Calculated properties

We ran r2SCAN on Ta in Pm-3n and found that its density of states at the Fermi level is 0.48 per eV per atom. We ran r2SCAN on CaZn2GaAl in Imm2 and found that its ΔE_f is -0.38 eV atom⁻¹. When CsNa2AgCl4 in Cmcm, orthorhombic is calculated with r2SCAN+rVV10, the m_e* is 0.46 m₀. We ran HSE06 on Au2SiS3 in Pnnm, orthorhombic and found that its calculated energy band gap is 2.06 eV. We ran PBEsol on Lu3InS6 in R3, rhombohedral (same cell size and shape as Y3InS6) and found that its lowest q = 0 optical phonon frequency ν_opt (minus sign if imaginary) is 65.14 cm-1, its one-third of the trace of the high-frequency dielectric tensor is 7.244, its directionally averaged long-wavelength refractive index is 2.691 and its optical anisotropy Δn (n_e − n_o) is -0.024. When SrScPO in Pmc21, orthorhombic is calculated with r2SCAN+SOC, the hole-band spin splitting is 0.00 meV, the linear-in-k valence-band spin-splitting parameter is 0.09 eV Å and the spin-orbit-induced spin splitting in the conduction band is 0.00 meV. We ran r2SCAN with HSE06 band edges on a N_O center in double perovskite Ba2YSbO6 (optimal growth conditions for forming the defect) and found that its energy of formation for net charge +1 with the electron chemical potential at the VBM is 1.57 eV, its energy of formation for net charge 0 with the electron chemical potential at the VBM is 2.90 eV and its energy of formation for net charge -1 with the electron chemical potential at the VBM is 5.13 eV. We ran r2SCAN on LuN in Fm-3m and found that its energy above the convex hull is 0.0 meV per atom, its cohesive energy is 6.63 eV atom⁻¹ and its density is 11.81 g/cm^3. Experimentally, LuN (Fm-3m) has a density of 11.6 g/cm³. When CuHg2GaTe3S in Cm, monoclinic (under biaxial strain of +3.6% in the (001) plane) is calculated with r2SCAN, the lowest q = 0 optical phonon frequency ν_opt (minus sign if imaginary) is 31.41 cm-1. We ran r2SCAN on Fe2CoRh in P4/mmm (remark: metallic, and in good metals electrons carry most of the heat) and found that its ratio of bulk to shear moduli (K/G) is 2.15, its longitudinal acoustic velocity is 6.00 km s⁻¹, its shear wave velocity is 3.21 km s⁻¹, its Debye-averaged speed of sound is 3.59 km s⁻¹, its Debye temperature is 461 K and its theoretical minimum κ_L is 1.3 W/m·K. When a neutral Vac_C center in Ta3Al2C in P4132, cubic (C-rich) is calculated with r2SCAN, the defect formation energy without geometry optimisation is 1.92 eV and the change in net magnetic moment is 0.0 Bohr magnetons. When RbNaS in P4/nmm, tetragonal is calculated with r2SCAN+rVV10, the energy above the convex hull is 0.0 meV per atom, the cohesive energy is 2.98 eV atom⁻¹ and the density is 2.86 g/cm^3. When iridium-193 Mössbauer spectra of YIr4Ge6 in I-42m, tetragonal is calculated with r2SCAN, the Ir IS vs. Ir metal is -0.22 mm/s. When wolframite indium tantalate (under biaxial strain of -0.5% in the (001) plane) is calculated with PBEsol, the cell volume per atom is 12.0 Å3/atom. As measured, unstrained InTaO4 (P2/c) has a volume of 11.98 Å³/atom (diffraction). When Li2ZnSnSe2Te2 in C2, monoclinic is calculated with PBEsol, the m_e* is 0.14 m₀. When SrMgCdBr6 in P-31c is calculated with r2SCAN+rVV10, the hole eff. mass (ab plane) is 5.8 m₀ and the c-axis hole mass m_h,c is 4.2 m₀. We ran r2SCAN+rVV10 on FeTaTe4 in Pmn21, orthorhombic and found that its first-neighbor distance r(Fe–Te) is 2.62 Å and its first-neighbor distance r(Ta–Te) is 2.67 Å. We ran LAK on L12 TaCo3 (+3% strain applied along the [111] axis) and found that its density of states within about 0.2 eV of the Fermi energy is 0.615 states/eV per atom and its average Fermi velocity is 3.003 10⁵ m/s. We ran r2SCAN on YNi4Si(221) in Cmmm, orthorhombic (without spin polarization) and found that its work function Φ is 3.95 eV. When orthorhombic tin tungstate is calculated with HSE06, the calculated energy band gap is 2.39 eV. Experiment gives it a band gap of 1.7 eV (α, approximate). When CaMnF4 in C2/c is calculated with r2SCAN+SOC, the magneto-crystalline anisotropy energy density K_MCA is 0.025 MJ/m³, the E_MCA is 0.012 meV per magnetic atom and the total spin magnetisation (μ₀M_spin) is 0.74 T. We ran r2SCAN+SOC on CoPdPt2 in R3m, rhombohedral and found that its magneto-crystalline anisotropy energy density K_MCA is 5.56 MJ/m³, its E_MCA is 2.0 meV per magnetic atom, its μ₀H_K is 21 T, its dimensionless magnetic hardness (κ) is 4.06, its theoretical maximum energy product is 84 kJ/m³ and its total spin magnetisation (μ₀M_spin) is 0.65 T. We ran GLLB-SC on Mg3TeSe2 in Immm, orthorhombic (under biaxial strain of +2% in the (010) plane, other dimensions fixed) and found that its m_e* is 0.31 m₀. We ran HSE06 on As substituting for O (5-fold site) in Ba3V2O8 in R-3m (1 in 16) and found that its substitution energy is 6.38 eV. When Li3SmSb2 in P-3m1, trigonal is calculated with r2SCAN, the mean phonon frequency is 199 cm-1, the θ_D (from mean phonon frequency) is 382 K, the width of the widest forbidden frequency range between phonon bands is 51 cm-1, the zero-point vibrational energy is 37.1 meV per atom and the specific heat at constant volume at 298 K is 0.327 J/g·K. We ran r2SCAN+D3(BJ) on VCdBr4 in C2/m, monoclinic and found that its lowest q = 0 optical phonon frequency ν_opt (minus sign if imaginary) is 62.86 cm-1. We ran anisotropic Eliashberg theory in r2SCAN on Nb3AlC2 in P63/mmc and found that its superconducting transition temperature from anisotropic Eliashberg theory in r2SCAN, including any correction for spin-orbit coupling is 0.6 K. We ran r2SCAN on HfRuSi in P-62m and found that its real part of the dielectric constant at a wavelength of 633 nm is 13 and its absorptive part ε_2 of the complex permittivity for 633 nm light is 22. When Mg3ZnO4(001) in P4/mmm, tetragonal (top layer MgO, then MgO and MgO and, on the other side, top layer ZnO, then MgO) is calculated with r2SCAN, the surface energy averaged over both terminations is 0.98 J/m^2, the E − E_VBM of occupied surface states is 0.17 eV, the unoccupied surface-state position below the conduction band edge is 1.04 eV and the mean tensile surface stress τ (in-plane average) is 4.1 N/m. When CePdBi in F-43m, cubic is calculated with r2SCAN+rVV10, the average phonon frequency of the Ce atoms is 115 cm-1, the average phonon frequency of the Pd atoms is 96 cm-1 and the average phonon frequency of the Bi atoms is 88 cm-1. We ran r2SCAN on Co8Fe4AlSi3 in Pm-3m, cubic (under biaxial strain of +1.5% in the (001) plane) and found that its density of states within about 0.4 eV of the Fermi energy is 0.248 states/eV per atom, its DOS spin polarization near E_F is 27.55 % and its maximum atom-resolved spin moment is 3.057 Bohr magnetons. When Ge2N2O in Imm2, orthorhombic is calculated with PBEsol, the calculated energy band gap is 2.65 eV.